First-principles data

## AgHg2AlTe4 [I-42m, no. 121], mobile holes (h⁺)
r2SCAN+SOC results
remark: The undoped crystal's own electrons and holes change the coefficient by 10 μV/K or more up to 10¹⁸ per cm³ at 600 K and up to 10¹⁹ at 900 K, and the second set's often at heavier doping and lower temperature too. Those values, of which some even have their sign reversed, hang on the gap, and on giving electrons and holes the same relaxation time. r2SCAN usually makes a gap too narrow. HSE06 gives these bands a gap of 0.74 eV
S (900 K, doping 1e+18 cm⁻³): -116 μV/K
S (900 K, doping 1e+19 cm⁻³): 291 μV/K
S (900 K, doping 1e+20 cm⁻³): 244 μV/K
S (900 K, doping 1e+21 cm⁻³): 96 μV/K

## NiCoMnF6 [P4_2nm, no. 102]
r2SCAN+U results
minimum nickel–fluorine bond distance d_min: 2.00 Å
minimum cobalt–fluorine bond distance d_min: 2.03 Å
minimum manganese–fluorine bond distance d_min: 2.09 Å

## Zr2Ir2Ga [C2/c]
DFT (r2SCAN) results
bulk resistivity times mean free path along the axis where the product is largest: 26.1 ×10⁻¹⁶ Ω m²

## Nb3SI4Cl3 [P3m1]
r2SCAN+rVV10 shifted to the HSE06 gap results
refractive index n (λ → ∞): 2.74
high-frequency dielectric constant ε∞: 7.49
index of refraction n for 589 nm light: 2.81
birefringence Δn at long wavelengths: 0.505
birefringence value (Δn) at λ = 589 nm: 0.028
E_onset (direct absorption, α = 1/μm): 1.67 eV

## TaIrS4 [Pmn2_1, no. 31]
r2SCAN+rVV10 results
single-crystal elastic constant C11: 208 GPa
single-crystal elastic constant C12: 44.4 GPa
single-crystal elastic constant C13: 16.6 GPa
single-crystal elastic constant C22: 174 GPa
single-crystal elastic constant C23: 14.3 GPa
single-crystal elastic constant C33: 39.9 GPa

## InTa2Se4 [Imm2, no. 44]
r2SCAN+rVV10 results
reflectivity at 450 nm: 41 %
reflectivity at 550 nm: 33 %
reflectivity at 633 nm: 32 %
reflectivity at 650 nm: 33 %

## NiV2Te2O10 [P-1, no. 2]
r2SCAN+U results
volume per atom: 12 A^3/atom
experimental value: volume = 11.92 Å³/atom (293 K, diffraction)

## SrSiTeO6 [P312, no. 149], gold interstitial defect (Au_i)
the study of a defect (r2SCAN, against HSE06's band edges) results
defect formation energy E_f (EF at midgap, most favorable chemical potentials): 2.51 eV
formation energy of interstitial Au at mid-gap, referenced to elemental Au: 2.51 eV

## Tb2Ti2O5S2 [I4/mmm, no. 139], evaluated at temperature T = 300 K
DFT (r2SCAN) results
frequency below which phonons contribute 50% of κL: 66 cm⁻¹
frequency below which phonons contribute 90% of κL: 314 cm⁻¹

## Ta2Ni5Ir2Se [P4/nmm, no. 129], spin-paired calculation
r2SCAN+rVV10 results
density ρ: 13.28 g/cm³
cohesion energy: 6.34 eV/atom
Fermi-level density of states: 0.436 per eV per atom

## Sr3Ni4Zn2 [C2/m, no. 12]
DFT (r2SCAN) results
remark: metallic, and in good metals electrons carry most of the heat
bulk modulus divided by modulus of rigidity: 2.12
longitudinal sound velocity: 3.83 km/s
transverse speed of sound: 2.06 km/s
Debye-averaged speed of sound: 2.30 km/s
θ_Debye: 250 K
amorphous limit of the lattice thermal conductivity: 0.59 W/m-K

## theta-Al2O3 [C2/m], Mg on Al's site next to N on O's site
DFT (r2SCAN) results
(+2/+1) thermodynamic transition level above the valence band edge: -0.34 eV
(+1/0) thermodynamic transition level above the valence band edge: 0.53 eV
(0/−1) thermodynamic transition level above the valence band edge: 0.98 eV
(−1/−2) thermodynamic transition level above the valence band edge: 2.65 eV

## Na4AuO [Cmcm]
optB86b-vdW results
ΔEf: -0.7 eV/atom

## rock salt zirconium carbide
rVV10 results
compression modulus: 216 GPa
experimental value: bulk modulus = 223 GPa (cubic, 293 K, polycrystal average from single-crystal data)

## TlAg2NiF8 [P2/m, no. 10]
hybrid DFT (HSE06) results
theoretical direct gap Eg^dir: 0.51 eV
theoretical SOC-corrected band gap: 0.51 eV

## Ba2ZnGeO [P21/m]
r2SCAN+rVV10 results
density of states effective mass for electrons: 1.7 m_0
CB effective density of states at 300 K: 5.4e+19 cm⁻³
energy offset of the second conduction band from the first: 0.00 eV
mh: 0.31 m_0
DOS effective mass m*_DOS (holes): 1.2 m_0
Nv at 300 K: 3.1e+19 cm⁻³

## KRbCu2ZrTe4 [P2, no. 3]
DFT (r2SCAN) results
ΔEf: -0.9 eV/atom

## ScMg5 [Cmmm, no. 65]
DFT (r2SCAN) results
remark: metallic, and in good metals electrons carry most of the heat
bulk modulus divided by modulus of rigidity: 2.46
longitudinal sound velocity: 5.73 km/s
transverse speed of sound: 2.94 km/s
Debye-averaged speed of sound: 3.30 km/s
θ_Debye: 346 K
amorphous limit of the lattice thermal conductivity: 0.80 W/m-K

## RbLiYCl5 [C2/c, no. 15]
r2SCAN+rVV10 shifted to the HSE06 gap results
refractive index n (λ → ∞): 1.64
high-frequency dielectric constant ε∞: 2.68
index of refraction n for 589 nm light: 1.66
birefringence Δn at long wavelengths: 0.020
birefringence value (Δn) at λ = 589 nm: 0.021
Abbe value: 43

## GaBS3 [R-3c]
DFT (r2SCAN) results
magnetic moment per atom: 0.0 Bohr magnetons per atom

## Ge10Si5C [P1]
r2SCAN+D3(BJ) results
density of electronic states g(E) within roughly 0.4 eV on either side of the Fermi level: 0.046 states/eV per atom

## carbonyl diazide [Pnma, no. 62]
r2SCAN+rVV10 results
volume per atom: 13 A^3/atom
experimental value: volume = 13.58 Å³/atom (150 K, diffraction)

## RhSbP [P2_1/c, no. 14], rhodium monovacancy (V_Rh), optimal growth conditions for forming the defect
r2SCAN with HSE06 band edges results
remark: further charges may be stable
ΔEf(q = +1) with the Fermi energy at the VBM: 3.80 eV
ΔEf(q = 0) with the Fermi energy at the VBM: 3.79 eV
ΔEf(q = -1) with the Fermi energy at the VBM: 4.16 eV
ΔEf(q = -3) with the Fermi energy at the VBM: 5.64 eV

## Mn3Cr2V(PO4)6 [P1]
r2SCAN+U results
m*h (11° off [01−1]): 13 m_0
m*h (9° off [1−1−1]): 42 m_0

## Pb2MnUO6 [C2/m, no. 12]
r2SCAN+U results
electron effective mass at 6° from [10−1]: 7.6 m_0
electron effective mass along the b axis: 14 m_0
conduction-band effective mass at 26° from the normal to the (001) plane: 24 m_0

## a-SiO2-SrO-MgO (molar ratio 57:26:17)
a learned potential results
density ρ: 3.062 g/cm³
atom density: 69.653 atoms/nm³
average cation coordination number: 4.873

## VPt6Zn [P4/mmm, no. 123]
DFT (r2SCAN) results
d ln μ/d ln V of the magnetic moment μ: 2.17
bulk modulus B: 246 GPa

## CoPdZn2N [P4/mmm, no. 123]
hybrid DFT (HSE06) results
lowest Γ-point phonon frequency excluding acoustic modes (imaginary reported as negative): 97.70 cm⁻¹

## skutterudite CoAs3 [Im-3]
vdW-DF3-opt2 results
remark: without LO-TO splitting
top zone-centre optical mode: 312 cm⁻¹

## TaVO4 [Cmmm, no. 65]
r2SCAN+U results
effective mass of electrons: 0.84 m_0

## ZrTiRu [P4/nmm]
DFT (r2SCAN) results
L* value: 79
redness (a*): -1
CIELAB b*: 0.00
CIELAB chroma C*: 1

## Na3TaSe3S [Cm, no. 8]
DFT (PBEsol) results
lowest Γ-point phonon frequency excluding acoustic modes (imaginary reported as negative): 29.87 cm⁻¹